formula  symmetry  case  functional  remark  result  experiment
Sc2PtSi2  #12  -  r²SCAN  -  energy above hull 33 meV/atom; cohesive energy 5.70 eV/atom; states at Fermi level 0.50 per eV per atom; unenhanced Sommerfeld coefficient 5.85 mJ/(mol K²); density 6.54 g/cm³; formation energy with spin-orbit coupling -1.084 eV/atom  -
Mn3ZnN antiperovskite  -  -  r²SCAN  -  isochoric heat capacity (50 K) 21.0 J/(mol K); isochoric heat capacity (100 K) 59.0 J/(mol K); isochoric heat capacity (200 K) 92.5 J/(mol K); isochoric heat capacity (298 K) 106.5 J/(mol K); isochoric heat capacity (600 K) 119.0 J/(mol K); isochoric heat capacity (1000 K) 122.5 J/(mol K)  -
Na4Ag  #88  -  r²SCAN  -  energy above hull 68 meV/atom; cohesive energy 1.39 eV/atom; states at Fermi level 0.37 per eV per atom; unenhanced Sommerfeld coefficient 4.40 mJ/(mol K²); density 2.06 g/cm³  -
Zr5Ni2Rh  #140  -  r²SCAN  -  energy above hull 44 meV/atom; cohesive energy 5.81 eV/atom; states at Fermi level 1.19 per eV per atom; unenhanced Sommerfeld coefficient 22.40 mJ/(mol K²); density 7.55 g/cm³  -
Pr3Al4Si6  #164  -  r²SCAN  -  energy above hull 19 meV/atom; states at Fermi level 0.29 per eV per atom; unenhanced Sommerfeld coefficient 9.0 mJ/(mol K²); density 4.21 g/cm³  -
Co4Zn9  #217  -  r²SCAN  -  energy above hull 21 meV/atom; cohesive energy 2.52 eV/atom; states at Fermi level 0.38 per eV per atom; unenhanced Sommerfeld coefficient 11.4 mJ/(mol K²); density 8.09 g/cm³  -
CdInPTe  #160  -  GGA-PBEsol  -  lowest optical phonon at the zone centre (negative if imaginary) 36.29 cm⁻¹; mean linear thermal expansion coefficient at 300 K 5.142 10⁻⁶/K; mean Grüneisen parameter at 300 K 0.594; heat capacity at constant pressure at 300 K 94.64 J/(mol K); entropy at 298.15 K 159.48 J/(mol K)  -
HfNbMn  #107  -  r²SCAN  -  energy above hull 140 meV/atom; cohesive energy 5.30 eV/atom; states at Fermi level 0.85 per eV per atom; unenhanced Sommerfeld coefficient 6.03 mJ/(mol K²); density 10.94 g/cm³; formation energy with spin-orbit coupling 0.036 eV/atom  -
NbGe2  #62  -  r²SCAN with the coupling to phonons  -  Sommerfeld coefficient γ in r2SCAN, with any correction for spin-orbit coupling 5.88 mJ/(mol K²)  NbGe2 (P6222): Sommerfeld coefficient = 7.35 mJ/(mol K²) (by heat capacity, on a single crystal)
Sr2CuRhO5  #36  -  r²SCAN  -  vibrational entropy (50 K) 16.2 J/(mol K); vibrational entropy (100 K) 56.7 J/(mol K); vibrational entropy (200 K) 139.5 J/(mol K); vibrational entropy (298 K) 207.0 J/(mol K); vibrational entropy (600 K) 347.4 J/(mol K); vibrational entropy (1000 K) 459.0 J/(mol K)  -
La3Rh2CdGa2  #38  -  PBEsol+DMFT  -  electronic heat capacity coefficient γ 13.864 mJ/(mol K²)  -
CaAg2S2  #164  -  r²SCAN  -  isochoric heat capacity (50 K) 48.0 J/(mol K); isochoric heat capacity (100 K) 85.5 J/(mol K); isochoric heat capacity (200 K) 111.5 J/(mol K); isochoric heat capacity (298 K) 118.5 J/(mol K); isochoric heat capacity (600 K) 123.0 J/(mol K); isochoric heat capacity (1000 K) 124.0 J/(mol K)  -
LaNiIr2  #166  -  r²SCAN  -  energy above hull 10 meV/atom; cohesive energy 6.29 eV/atom; states at Fermi level 0.65 per eV per atom; unenhanced Sommerfeld coefficient 6.12 mJ/(mol K²); density 13.94 g/cm³; formation energy with spin-orbit coupling -0.588 eV/atom  -
ZrRuIrGa  #216  -  r²SCAN  -  energy above hull 0.0 meV/atom; cohesive energy 6.28 eV/atom; states at Fermi level 0.03 per eV per atom; unenhanced Sommerfeld coefficient 0.32 mJ/(mol K²); density 12.15 g/cm³; formation energy with spin-orbit coupling -0.784 eV/atom  -
CoGa2Se4  I-4  -  r²SCAN  -  vibrational entropy (50 K) 30.1 J/(mol K); vibrational entropy (100 K) 87.5 J/(mol K); vibrational entropy (200 K) 181.3 J/(mol K); vibrational entropy (298 K) 245.0 J/(mol K); vibrational entropy (600 K) 363.3 J/(mol K); vibrational entropy (1000 K) 451.5 J/(mol K)  -
Ti2Au3Zn3  #160  -  r²SCAN  -  energy above hull 30 meV/atom; cohesive energy 3.34 eV/atom; states at Fermi level 0.30 per eV per atom; unenhanced Sommerfeld coefficient 5.60 mJ/(mol K²); density 11.59 g/cm³; formation energy with spin-orbit coupling -0.356 eV/atom  -
AgNiO2  #15  (001)-oriented surface, film 5.0 angstroms in thickness  PBEsol+DMFT  -  electronic heat capacity coefficient γ 16.896 mJ/(mol K²)  -
IrNi7  Fm-3m  +1.5% uniaxial strain along [001]  PBEsol+DMFT  -  electronic heat capacity coefficient γ 81.76 mJ/(mol K²)  -
Ca4Pt  #141  -  r²SCAN  -  energy above hull 11 meV/atom; cohesive energy 3.31 eV/atom; states at Fermi level 0.59 per eV per atom; unenhanced Sommerfeld coefficient 7.00 mJ/(mol K²); density 3.41 g/cm³; formation energy with spin-orbit coupling -0.488 eV/atom  -
Ti6PdPb  #200  -  r²SCAN  -  lowest optical phonon at the zone centre (negative if imaginary) 107.8 cm⁻¹; mean linear thermal expansion coefficient at 300 K 10.20 10⁻⁶/K; mean Grüneisen parameter at 300 K 1.708; heat capacity at constant pressure at 300 K 195.04 J/(mol K); entropy at 298.15 K 255.68 J/(mol K)  -
CoB  #63  -  r²SCAN  -  energy above hull 20 meV/atom; cohesive energy 5.73 eV/atom; states at Fermi level 0.30 per eV per atom; unenhanced Sommerfeld coefficient 1.40 mJ/(mol K²); density 7.58 g/cm³  CoB (Pnma): Sommerfeld coefficient = 0.66 mJ/(mol K²), density = 7.29 g/cm³
GdAu3Al7  #167  -  r²SCAN  -  energy above hull 2 meV/atom; cohesive energy 4.14 eV/atom; states at Fermi level 0.18 per eV per atom; unenhanced Sommerfeld coefficient 4.7 mJ/(mol K²); density 7.88 g/cm³; formation energy with spin-orbit coupling -0.588 eV/atom  -
Co2Ni2InSb  P-6m2  (11-20) surface, 8.5 Å film  PBEsol+DMFT  not the ground state  electronic heat capacity coefficient γ 66.30 mJ/(mol K²)  -
Ba3Mg2Zn4  C2/m  -  r²SCAN  -  energy above hull 28 meV/atom; cohesive energy 1.87 eV/atom; states at Fermi level 0.61 per eV per atom; unenhanced Sommerfeld coefficient 12.96 mJ/(mol K²); density 4.31 g/cm³  -
C2H6N4O  #14  -  r²SCAN+rVV10  -  isochoric heat capacity (50 K) 29 J/(mol K); isochoric heat capacity (100 K) 62 J/(mol K); isochoric heat capacity (200 K) 107 J/(mol K); isochoric heat capacity (298 K) 136 J/(mol K); isochoric heat capacity (600 K) 200 J/(mol K); isochoric heat capacity (1000 K) 247 J/(mol K)  -
LaYCu4O8  #82  -  PBEsol+DMFT  -  electronic heat capacity coefficient γ 27.55 mJ/(mol K²)  -
SrLa2YS4  #10  -  r²SCAN  -  energy above hull 48 meV/atom; cohesive energy 5.55 eV/atom; states at Fermi level 0.43 per eV per atom; unenhanced Sommerfeld coefficient 8.16 mJ/(mol K²); density 4.90 g/cm³  -
amorphous 61La2O3·39Al2O3  -  -  r²SCAN+rVV10  a learned potential made the glass  vibrational entropy at 300 K 2.62 k_B per atom; zero-point energy 64.9 meV/atom  -
SrPdAsO6  #149  -  r²SCAN  -  vibrational entropy (50 K) 12.6 J/(mol K); vibrational entropy (100 K) 44.1 J/(mol K); vibrational entropy (200 K) 112.5 J/(mol K); vibrational entropy (298 K) 171.9 J/(mol K); vibrational entropy (600 K) 305.1 J/(mol K); vibrational entropy (1000 K) 414.0 J/(mol K)  -
corundum-type Co4Nb2O9  -  -  r²SCAN+U  -  vibrational entropy (50 K) 15 J/(mol K); vibrational entropy (100 K) 69 J/(mol K); vibrational entropy (200 K) 194 J/(mol K); vibrational entropy (298 K) 300 J/(mol K); vibrational entropy (600 K) 528 J/(mol K); vibrational entropy (1000 K) 711 J/(mol K)  -
LaNb2N4  Cmcm  -  r²SCAN  -  energy above hull 0.0 meV/atom; cohesive energy 6.51 eV/atom; states at Fermi level 0.19 per eV per atom; unenhanced Sommerfeld coefficient 3.22 mJ/(mol K²); density 7.23 g/cm³  -
LuAuSi  P-6m2  -  r²SCAN  -  energy above hull 0.0 meV/atom; cohesive energy 4.96 eV/atom; states at Fermi level 0.14 per eV per atom; unenhanced Sommerfeld coefficient 0.99 mJ/(mol K²); density 11.66 g/cm³; formation energy with spin-orbit coupling -0.856 eV/atom  -